Simulation summary

| compound | space group | case | observed | theory | remark | result |
|---|---|---|---|---|---|---|
| ZnInAlSe4 | #82 | - | - | r²SCAN+rVV10 and r²SCAN | signs depend on the cell's orientation | piezoelectric coefficient d14 5.2 pC/N; piezoelectric coefficient d15 0.1 pC/N; piezoelectric coefficient d31 -0.3 pC/N; piezoelectric coefficient d36 5.0 pC/N |
| B2N2Se | P21 | - | - | DFT (r2SCAN) | - | density ρ 3.05 g/cm^3; signed distance to the hull of all other phases (positive above) 5 meV atom⁻¹; cohesive energy per atom 6.00 eV atom⁻¹ |
| LiTa2S4 in bilayer form | - | - | - | r²SCAN+rVV10 | this method failed a lab check: work of separation | separation work 0.407 J/m^2 |
| NbRu5 | #189 | - | - | hybrid DFT (HSE06) | - | average volume per atom 13.9 Å³/atom |
| Ga3SiCN3 | #6 | - | - | DFT (r2SCAN) | signs depend on the cell's orientation | piezoelectric coefficient d31 0.0 pC/N; piezoelectric coefficient d32 -0.4 pC/N; piezoelectric coefficient d33 -0.1 pC/N; piezoelectric coefficient d35 -2.3 pC/N |
| Sn2GeTe3 | #144 | - | - | strained cells' levels (r²SCAN, without spin-orbit coupling) | - | electron deformation potential 2.5 eV |
| K2ZrPoO6 | #225 | - | - | DFT (r2SCAN) | - | arithmetic mean of the Voigt and Reuss shear moduli 99.59 GPa; Young's modulus (Voigt–Reuss–Hill average) 244.2 GPa; second-order elastic constant C11 335.7 GPa; second-order elastic constant C12 54.86 GPa; second-order elastic constant C44 78.91 GPa |
| BaPdCuAl | R3m | - | - | DFT (r2SCAN) | - | σ_abs/V for a small spherical nanoparticle in water at λ = 400–700 nm 35 μm²/μm³; σ_abs/V for a small spherical nanoparticle in water at λ = 700–1350 nm 5.7 μm²/μm³ |
| CuSbTe2 | #62 | temperature: 600, bands: hse06, carriers: holes, doping: 19 | - | phonons at Γ and the response to a field (r²SCAN+rVV10) | - | AMSET input static dielectric constant ε0 37.6; effective polar optical phonon energy ħω_po 12 meV |
| HfSiO4 | I41/amd | La on Hf's site next to P on Si's site | - | hybrid DFT (HSE06) | La_Hf–P_Si(-4) has rearranged away from the named sites; some electrons of La_Hf–P_Si(-4) may be the host's own; La_Hf–P_Si(-4) may not be converged | μ_spin(q = -4) 0 μ_B |
| Pm-3m YAg(111) on P63/mmc La(0001) | - | - | - | r²SCAN+rVV10 | - | interface separation energy 1.89 J/m^2; minimum atom–atom distance between film and substrate 3.00 Å; work function difference (YAg minus La) 0.05 eV |
| YAuTe2 | #160 | absolute temperature 300 K | - | r²SCAN+rVV10 | - | lattice thermal conductivity κL in the a direction 1.2 W/m·K; lattice thermal conductivity along [010] 1.2 W/m·K; c-axis phonon thermal conductivity kph 0.46 W/m·K |
| MgHgSi2P4 | #82 | point defect K_{i} | - | r²SCAN, against HSE06's band edges | - | donor transition level below the conduction band minimum 0.14 eV; acceptor CTL w.r.t. VBM 2.06 eV; ionization energy of the deepest defect level, measured from the nearer band edge 0.14 eV |
| MnSiN2 | Pna21 | - | - | DFT (r2SCAN) | - | mean Mn on-site force constant 152 N/m; mean Si on-site force constant 530 N/m; mean N on-site force constant 356 N/m |
| stannite-type Cu2CdSiTe4 | - | - | - | r²SCAN+rVV10 | - | average volume per atom 27.6 Å³/atom |
| K2UAs2O9 | #59 | - | - | r²SCAN shifted to the HSE06 gap | - | photon energy hν at the 1 per micron onset of direct absorption 4.98 eV; calculated energy difference ΔE (absorption onset minus band gap) 0.27 eV; photon energy hν at the 10 per micron onset of direct absorption 5.87 eV; direct optical absorption coefficient α at λ = 589 nm 0.00 per μm; maximum theoretical PV efficiency for a 0.5-micrometer-thick absorber (direct absorption only) 0.0 % |
| Li2AgBiBr6 | #146 | - | - | r²SCAN+D3(BJ) | - | static εr 13.3 |
| Ba10CuRu4O20 | #87 | - | - | DFT (r2SCAN) | - | average volume per atom 15.5 Å³/atom |
| CaGa2O4 | #11 | - | CaGa2O4 (P21/c): volume 13.29 Å³/atom (diffraction) | DFT (r2SCAN) | - | average volume per atom 11.8 Å³/atom |
| Cu3Al(100) on a cubic GaN(110) substrate | - | - | - | r²SCAN+rVV10 | this method failed a lab check: work of separation | interface separation energy 2.19 J/m^2 |
| LiY3Si2O8F2 | C2/c | - | - | DFT (r2SCAN) | - | Fröhlich α (electrons) 3.59; binding energy of the electron polaron 235 meV; m*_pol (electron) 2.1 m_e; mean energy of the longitudinal polar phonons 62 meV |
| Ag2Au4Zn5 | C2/m | - | - | DFT (r2SCAN) | - | Ag 4d contribution to N(EF) in states per eV per Ag atom 0.046; Au 5d contribution to N(EF) in states per eV per Au atom 0.062; Zn 3d contribution to N(EF) in states per eV per Zn atom 0.005 |
| V3WMo4 | #123 | - | - | DFT (r2SCAN) | - | shear modulus μ 95.3 GPa; tensile modulus 254 GPa; transverse contraction ratio 0.33; density ρ 10.2 g/cm^3; bulk modulus (K) 253 GPa; AU 0.55 |
| Sr2FeAlO5 | #36 | - | - | r²SCAN+U | - | calculated minimum direct energy gap 2.66 eV |